Calculated properties

infinite-layer CuCaO2 was studied in PBE, where its basal-plane ρλ equals 12.71 10⁻¹⁶ Ω m² and its ρλ product along [001] equals 914.3 10⁻¹⁶ Ω m².
IrTeO6 [No. 148] was studied in r²SCAN, where its mass per unit volume equals 7.65 g/cc, its decomposition energy (negative if stable) equals 133 meV/atom, its cohesive energy of the solid equals 4.00 eV per atom and its DOS(E_F) equals 0.08 per eV per atom.
Ta2LiNaO6 [No. 146] was studied in optB88-vdW (remark: doubtful: it includes the strain energy of another functional's geometry), where its enthalpy of formation equals -3.01 eV per atom.
A neutral Al antisite on the In site (Al_In) in AlInN2 [No. 156] (36-atom supercell, elemental reference states) was studied in MACE-MPA-0 (machine-learned potential), where its E_form equals -3.19 eV.
Within r2SCAN+rVV10, rock-salt SnTe [Fm-3m] is found to have a cell volume per atom of 31.7 A^3/atom. In experiments on it, the volume is 31.55 Å³/atom (diffraction).
Within PBE+D3(BJ), the neutral In self-interstitial (In_i) in chalcopyrite InCuSe2 [No. 122] (calculated in a cell of 32 atoms) is found to have a calculated E_gap (HOMO-LUMO) of 0.000 eV.
Cs2YInBr6 [P21/c] was studied in r2SCAN+rVV10, where its frequency of the highest optical mode at q = 0 neglecting LO–TO splitting equals 189 cm-1, its position of the strongest Raman peak between 120 and 400 cm⁻¹ equals 167 cm-1, its absolute Raman efficiency of the dominant line in the 120–400 cm⁻¹ window equals 185.5 10⁻⁹ per cm and steradian, its total Raman scattering efficiency in the 120–400 cm⁻¹ range (excluding LO modes) equals 314.3 10⁻⁹ per cm and steradian and its peak area of the strongest Raman mode in the 120–400 cm⁻¹ region normalized to the area of the entire spectrum equals 38 %.
Within LDA, GaScCu2O4 [No. 166] ((1,1) superlattice) (remark: doubtful) is found to have a harmonic mean of the directional hole effective masses of 2.049 m_e.
Within PET-MAD-S 1.6 (machine-learned potential), GeSi3 [No. 160] is found to have a cell volume per atom of 20.8 A^3/atom.
Within r²SCAN, Lu2KF7 [No. 65] is found to have a net magnetic moment μ of 0.00 Bohr magnetons per atom.
IrRh4Sr2B4 [No. 69] was studied in r²SCAN, where its mass per unit volume equals 8.71 g/cc, its decomposition energy (negative if stable) equals 4 meV/atom, its cohesive energy of the solid equals 5.84 eV per atom and its DOS(E_F) equals 0.38 per eV per atom.
Cu2Sr [No. 141] was studied in PBEsol with the coupling to phonons, where its Sommerfeld coefficient equals 3.65 mJ/(mol K²).